First-principles data

Li2TlAsI6, (11-20) film, about 11 Å thick (on the ordered crystal's own axes) by LDA -> computed smallest direct gap 1.644 eV
BaBrS [No. 71] by optPBE-vdW -> computed smallest direct gap 2.574 eV
Al4GeO8 [No. 12], -1% strain applied along the [100] axis by optB88-vdW -> computed smallest direct gap 4.207 eV
zirconium orthosilicate (ZrSiO4) [No. 141], +3% isotropic strain within the (110) plane by HSE -> computed smallest direct gap 6.530 eV
lead hafnate (PbHfO3) [No. 194] by DD-PBE0 -> computed smallest direct gap 4.237 eV; vs expt.: PbHfO3 (perovskite, Pbam): band gap = 3.4 eV (optical measurement)
carbon tetraiodide (CI4) [No. 15], under 8 GPa by HSE06+D3 -> computed smallest direct gap 1.722 eV
ClSbSr4Te2 [No. 139], -2.4% isotropic strain within the (100) plane by r2SCAN50 -> computed smallest direct gap 3.566 eV
KSrRhH6 [F-43m] by HISS -> computed smallest direct gap 5.043 eV, hole mass (harmonic mean over directions) 1.848 m_e
As2SSe2 [No. 166], under 2 GPa by N12-SX -> computed smallest direct gap 0.701 eV
Ca3GeO [No. 74] by vdW-DF-cx (remark: doubtful: the gap is so narrow that the bands may be crossed or inverted) -> computed smallest direct gap 0.109 eV; vs expt.: band gap = 0.8 eV (powder, diffuse reflectance)
chalcopyrite cadmium germanium arsenide by HSE -> computed smallest direct gap 0.428 eV; vs expt.: band gap = 0.53 eV (chalcopyrite, 298 K)
CuNbSe2(11-20) surface [No. 186], 8.8 Å thick film by HSE -> computed smallest direct gap 0.432 eV
gallium sesquisulfide (Ga2S3) [No. 60] by LDA -> computed smallest direct gap 0.651 eV; vs expt.: Ga2S3 (α, monoclinic, Cc): optical gap = 3.44 eV
AgHgLiSe3SiTe [No. 1] by GGA-PBEsol -> computed smallest direct gap 0.571 eV
HgMg2O3 [No. 166] by r²SCAN -> computed smallest direct gap 2.561 eV
F5HHfK2 [No. 38], under 8 GPa by GGA-PBEsol -> computed smallest direct gap 5.435 eV